DFT results

tetragonal Y<sub>5</sub>Rh<sub>2</sub>Sn (I4/mcm) by r²SCAN → small-sphere absorption in water over the 400–700 nm range 17 μm²/μm³, small-sphere absorption in water over the 700–1350 nm range 6.1 μm²/μm³
uraninite (UO<sub>2</sub>) by BLYP → isotropic shear modulus 80.3 GPa, polycrystalline Young's modulus E 211 GPa, effective isotropic Poisson ratio 0.313, second-order elastic constant C<sub>11</sub> 356 GPa, second-order elastic constant C<sub>12</sub> 103 GPa, second-order elastic constant C<sub>13</sub> 103 GPa; vs expt.: shear modulus = 83 GPa (293 K), Young's modulus = 192.9 GPa (ceramic, 298 K, sample density 10.37 g/cm3), Poisson's ratio = 0.302 (ceramic, density 10.37 g/cm3), C11 = 389.3 GPa (experiment of Fritz), C12 = 116 GPa (fluorite, single crystal, 298 K)
monoclinic Na<sub>3</sub>TiF<sub>7</sub> (Cm) by r²SCAN → distance to the convex hull 48 meV per atom, cohesion energy 4.60 eV atom⁻¹, calculated density 2.98 g/cc
monoclinic MnSn<sub>2</sub>O<sub>2</sub>Br<sub>2</sub> (C2/m) by r2SCAN+U+rVV10 → mean Mn spin magnetic moment including the spin polarization it induces 5 μB
orthorhombic GaAsO<sub>4</sub> (Cmcm) by r2SCAN shifted to the HSE06 gap → direct-transition absorption onset at α = 1 × 10⁴ cm⁻¹ 4.30 eV, calculated E<sub>onset</sub> − E<sub>g</sub> 0.29 eV, direct-transition absorption onset at α = 10 × 10⁴ cm⁻¹ 5.72 eV, direct contribution to the absorption coefficient at 589 nm 0.00 per μm, ideal solar cell efficiency η (thickness L = 0.5 μm, direct absorption) 0.0 %
tetragonal MnFeZn<sub>4</sub> (P4/mmm), ε_[100] = +1.6%, uniaxial by r²SCAN → cell volume per atom 13.7 A^3/atom
monoclinic SrMg<sub>5</sub>Ge<sub>2</sub>O (Cm), keeping the SrMg<sub>5</sub>Sn<sub>2</sub>O lattice by GGA-PBEsol → mean NN distance 2.401 Å, first-shell ⟨d⟩ at the Ge site 3.286 Å
trigonal NaCaPuCl<sub>6</sub> (P-31c) by r2SCAN+rVV10 → magnetization M 0.56 μ_B/atom
Be(0001) (P6<sub>3</sub>/mmc) on Ge<sub>2</sub>Sb<sub>2</sub>Te<sub>5</sub>(0001) (P-3m1) by r2SCAN+rVV10 with HSE06 band edges (remark: this method failed a lab check: a barrier's change between two metals on one substrate) → n-type Schottky barrier 0.22 eV, p-type Schottky barrier 0.11 eV
monoclinic C<sub>14</sub>H<sub>12</sub>N<sub>2</sub>NiO<sub>2</sub> (P2<sub>1</sub>/c) by HSE → calculated E<sub>g</sub>^dir 2.97 eV, calculated band gap including spin-orbit coupling 2.96 eV
monoclinic Hf<sub>2</sub>Ni<sub>3</sub>Cu<sub>4</sub> (C2/m) by r²SCAN → R at λ = 450 nm 53 %, R at λ = 550 nm 57 %, R at λ = 633 nm 62 %, R at λ = 650 nm 63 %
monoclinic Cs<sub>2</sub>TiF<sub>4</sub>Cl<sub>2</sub> (C2/m), biaxially strained by -1.6% in the (001) plane by GGA-PBEsol (remark: doubtful) → c-axis lattice parameter 7.229 Å, strain component in the direction normal to (001) 1.690 %